DFT results

[r2SCAN] Ti2Y2Ge2N (I4/mmm): average volume per atom = 18.3 Å3/atom
[r²SCAN+rVV10] Rb2CaThSe4 (P2/m): average volume per atom = 32.0 Å3/atom
[r2SCAN] La8Ir24Ga15Al (Cmm2): average volume per atom = 17.6 Å3/atom
[r2SCAN] ZnMg5O6 (P-3m1): average volume per atom = 9.3 Å3/atom
[r2SCAN] Ta4Cr3Os (Pmmm), no spin: average volume per atom = 15.0 Å3/atom
[r2SCAN] Pd2ScAl2 (C2/m): average volume per atom = 16.8 Å3/atom
[r²SCAN+rVV10] AlInSb2 (I-42d): average volume per atom = 31.7 Å3/atom
[PBEsol] AlGaCdSTeSe2 (P1): average volume per atom = 26.2 Å3/atom
[r2SCAN] IrPb2O6 (P4_2/mnm): average volume per atom = 13.1 Å3/atom
[r2SCAN] Sc4B (P-3m1): average volume per atom = 20.4 Å3/atom
[r2SCAN] Ca2GeO4 (P-3m1): average volume per atom = 14.6 Å3/atom; vs lab value: Ca2GeO4 (Pnma): volume 14.46 Å³/atom (295 K, diffraction)
[r2SCAN] As2TeS2 (Pnn2): average volume per atom = 28.3 Å3/atom